Simulation summary

According to HSE06, C1 Ge1 Pb4 Sn2 in #160 has an incompressibility of 36 GPa.
According to r2SCANh, orthorhombic ZnSb in #61 has an incompressibility of 57 GPa. Measurements on ZnSb (Pbca) find a bulk modulus of 54.8 GPa (roughly, at 300 K, from ultrasonic elastic constants).
At the GFN1-xTB (tight binding) level, Nb1 Ru7 in #225 shows a minimum optical phonon frequency ω_min at the Γ point (imaginary modes negative) of -34.79 cm⁻¹.
According to HSE06, Pd2 W3 in #139 (remark: doubtful: it includes the strain energy of another functional's geometry) has an enthalpy of formation of 0.15 eV per atom.
At the r2SCAN+rVV10 level, a FeNi3(100) [Pm-3m]/lithium chloride (100) [Fm-3m] junction shows a shortest film–substrate distance of 2.51 Å and an interface dipole potential of 1.27 eV.
At the r2SCAN level, a neutral Pt vacancy (site 2 of 3) in Pt5Cu7 in C2/m (36-atom cell) shows a near-Fermi-level density of states (DOS, window half-width ≈ 0.4 eV) of 0.606 states/eV per atom.
According to r2SCAN, Mn1 Nb1 Si1 in #129 has an average interband ε₂ between 800 and 2500 nm of 38.
At the r2SCAN+rVV10 level, Co4 Cs7 Se8 in #15 shows a m*h,b of 22 m0.
At the r2SCAN level, Ca1 In1 Ir1 Zn1 in #12 shows a magnitude of CQ(Zn) of 19.1 MHz, a frequency of the uppermost Zn NQR line of 5.71 MHz, an electric field gradient (EFG) Vzz at indium nuclei of 7.51 ×10²¹ V/m², an In-site field-gradient asymmetry parameter of 0.89, a magnitude of CQ(In) of 140 MHz and a frequency of the uppermost In NQR line of 21.8 MHz.
According to r2SCAN with HSE06 band edges, a Sb substitutional on Sn in Ba2 Sn1 in #62 (at the chemical potential limit most favorable to the defect) (remark: further charges may be stable) has an energy of defect formation with the Fermi level at the gap centre of -0.08 eV.
According to r2SCAN, monoclinic double perovskite Sr2CaMoO6 (T = 300 K) has an a-axis κph within one 100 nm crystallite of 1.7 W/m·K, a lattice thermal conductivity along the b axis within a single 100 nm grain of 1.7 W/m·K and an intragrain lattice thermal conductivity along c for a grain size of 100 nm of 2.0 W/m·K.
At the LDA level, a neutral W vacancy defect in Nb1 Ru1 Ti1 W1 in #47 (32-atom simulation cell) shows a near-Fermi-level density of states (DOS, window half-width ≈ 0.4 eV) of 0.686 states/eV per atom.